First-principles data

When a (0 0 1)-oriented surface of NbNa3Se4 in #217 (film thickness 18.4 Å) is calculated with DFT-HSE06, the theoretical bandgap is 2.15 eV.
We ran Boltzmann equation in the hybrid HSE06 on thortveitite-type Y2Si2O7 (temperature: 300) and found that its mean phonon thermal conductivity at room temperature from Boltzmann transport with the HSE06 hybrid functional is 9.49 W/mK, its κ_L along the lowest-κ direction at room temperature (HSE06, BTE) is 7.40 W/mK, its max/min LTC anisotropy at room temperature (DFT-HSE06 + BTE) is 1.55, its average phonon linewidth as a percentage of frequency at room temperature from a BTE calculation at the HSE06 level is 1.60 % and its coherence (tunnelling) conductivity normalised to total κ_L at room temperature (HSE06 + BTE) is 3.01 %. Experimentally, it has a thermal conductivity of 5.4 W/(m K) (295 K).